DFT results

At the r2SCAN level, In2NiY [Cmcm] shows a colour CIELAB (L*) of 77, a colour CIELAB (a*) of 0.00, a colour CIELAB (b*) of 6 and a colour CIELAB (C*) of 6. When Pt3Cr (Pm-3m) is measured, the ordered moment is 2.88 μB (for Cr, polarized neutron diffraction). According to HSEsol, L12 Pt3Cr has a largest spin moment on one atom of 3.374 μB. At the r2SCAN level, Al3Nd2Ge4 [Cmce] shows an interband ε2 (0.5 eV) of 45, an interband ε2 (0.75 eV) of 39, an interband ε2 (1 eV) of 43, an interband ε2 (1.25 eV) of 44, an interband ε2 (1.5 eV) of 42 and an interband ε2 (2 eV) of 34. According to r2SCAN, GaPdSc [Pnma] has a field gradient Vzz (Sc) of -0.82 ×10²¹ V/m², a field gradient's asymmetry (Sc) of 0.43, a quadrupole coupling size (Sc) of 4.39 MHz, a highest NQR line (Sc) of 0.922 MHz, a field gradient Vzz (Ga) of 11.2 ×10²¹ V/m² and a field gradient's asymmetry (Ga) of 0.06. At the r2SCAN+rVV10 level, BaSeS [Cccm] shows an elastic constant (C11) of 66.1 GPa, an elastic constant (C12) of 28.0 GPa, an elastic constant (C13) of 34.5 GPa, an elastic constant (C22) of 96.7 GPa, an elastic constant (C23) of 13.7 GPa and an elastic constant (C33) of 86.2 GPa. According to BEEF-vdW, double perovskite TiZnLa2O6(010) (11.2-Å-thick slab) has a surface electron affinity of 3.03 eV. At the r2SCAN level, Zn2Cu10Y [Fmmm] shows a unscreened plasma energy of free electrons of 5.40 eV, a least unscreened plasma energy over polarisations of 4.59 eV, a lowest plasmon of 12.25 eV, a plasmonic quality −ε1/ε2 at 633 nm of 1.3, a sunlight absorbed by an opaque piece of 25 % and a daylight through a 10 nm film of 32 %. At the dielectric-dependent PBE0 level, a-Ba0.7B0.3O1.15 on 4H-SiC (remark: a learned potential made the glass) shows a theoretical insulator gap of 5.071 eV.